First-principles data

K3UO2F5 (I4_1/a) by r2SCAN shifted to the HSE06 gap → refractive index at 589 nm (across c) 1.57, refractive index at 589 nm (along c) 1.51
AgCd2GaS4 (Pmn21), on the r2SCAN structure by G0W0@r2SCAN → calculated least direct gap 2.41 eV [measured: optical gap 2.15 eV (orthorhombic, 300 K)]
D03 Fe3Si by DFT (LDA) → net magnetic moment 1.18 μB per atom [measured: saturation moment per atom 1.2 μB (saturation magnetization)]
barium rhodium tin phosphide (BaRh2SnP) (I4mm) by DFT (r2SCAN) → electrons per atom (filled shells, Sn 5p) 3.0, band centre from the Fermi level (filled shells, Sn 5p) -2.85 eV, electrons per atom (filled shells, P 3p) 3.7, band centre from the Fermi level (filled shells, P 3p) -4.54 eV